formula; symmetry; system; lab value; theory; volume [Å³/atom]
UB12H12; P31c; -; -; r2SCAN; 9
Cs3In2Sb3; #63; -; -; r²SCAN+rVV10; 39
TlSe-type In0.5Ga0.5Te; #140; -; -; r2SCAN; 31
GaC; #5; -; -; r²SCAN+rVV10; 14
As2Sb2Se3Te3; #44; -; -; PET-OMat-S (machine-learned potential); 28
Ni2HfAs2; #164; -; -; r2SCAN; 16
M-type LuTaO4; #15; -0.5% biaxial strain in the (001) plane; unstrained LuTaO4 (P2/c): volume 11.92 Å³/atom (diffraction); PBEsol; 12
CsNaSb; #139; -; -; r²SCAN+rVV10; 41
C; #12; -1% uniaxial strain along [100]; unstrained C (Fd-3m): volume 5.67 Å³/atom (293 K, diffraction); SCC-DFTB (tight binding); 6
KLaZrSnO6; #82; +2% biaxial strain in the (110) plane; -; CHGNet 0.3.0 (machine-learned potential); 14
La2ZrS5; Pnma; -; volume 21.71 Å³/atom (100 K, diffraction); r²SCAN+rVV10; 22
Ga4PSb3; Amm2; -; -; r2SCAN; 27